Calculated properties

HSE06 gives MgTiAu4 (P4/mmm) a theoretical band gap Eg of 0.00 eV.
HSE06 predicts that P (P-3m1) has a theoretical band gap Eg of 0.81 eV. Measurements on P (black phosphorus (orthorhombic), Cmce) find a band gap of 0.33 eV (4.4 K, scanning tunneling spectroscopy).
HSE06 gives orthorhombic LaTiO3 (Pnma) a theoretical band gap Eg of 1.89 eV. As measured, LaTiO3 (Pnma) has a band gap of 0.2 eV (orthorhombic perovskite, Pbnm).
HSE06 predicts that Ca3InAs2N (Immm) has a theoretical band gap Eg of 0.08 eV.
HSE06 gives SrPS4 (P-1) a theoretical band gap Eg of 3.36 eV.
rVV10 gives HgF (I4/mmm) (2 GPa) (remark: doubtful: two programs disagree under rVV10) a theoretical band gap Eg of 0.95 eV.
HSE06 predicts that K3Ag3P2 (R-3m) has a theoretical band gap Eg of 1.84 eV.
r²SCAN+rVV10 predicts that TlHgScCl6 (P-31c) has a theoretical band gap Eg of 2.50 eV.
r2SCAN gives MgGa6Al (P4/mmm) a theoretical band gap Eg of 0.00 eV.
PBEsol predicts that LaY5Sb6 (C2/m) has a theoretical band gap Eg of 0.00 eV.
rev-vdW-DF2 gives RbAg2SbS4 (P3221) a theoretical band gap Eg of 0.50 eV.
HSE06 gives Tl3Cr2PuS6 (C2/m) a theoretical band gap Eg of 0.33 eV.
GW (G0W0@PBEsol) predicts that ordered Mg0.25Hg0.125Zn0.625Se (P3m1) has a theoretical band gap Eg of 1.33 eV.
HSE06 predicts that BaMgZn2Ge2 (P-3m1) has a theoretical band gap Eg of 0.00 eV.
r²SCAN+rVV10 gives SiP2N4S (P21/c) a theoretical band gap Eg of 3.05 eV.
PBEsol gives V2CoNiSi2 (P-4m2) (+1% biaxial strain parallel to (001), zero out-of-plane strain) a theoretical band gap Eg of 0.00 eV.
HSE06 gives CrAs4 (C2/c) a theoretical band gap Eg of 0.00 eV.
CAM-B3LYP predicts that CsLaCdTe3 (Cmcm) has a theoretical band gap Eg of 5.21 eV.
HSE06 gives CsV3O(PO4)(P2O7)2 (Cm) a theoretical band gap Eg of 2.37 eV.
HSE06 gives LaNiRuGe2 (I-4m2) a theoretical band gap Eg of 0.00 eV.
HSE06 predicts that In3GaAl2As6 (Cm) (biaxial ε∥ = +2.4%, (001) plane) has a theoretical band gap Eg of 0.93 eV.
HSE06 predicts that ScFe2Si2 (Pbcm) has a theoretical band gap Eg of 0.13 eV.
HSE06 gives C14H16CdCl4N2 (P21/c) a theoretical band gap Eg of 3.40 eV.
r2SCAN predicts that matlockite-type SrBrF (P4/nmm) has a theoretical band gap Eg of 5.85 eV.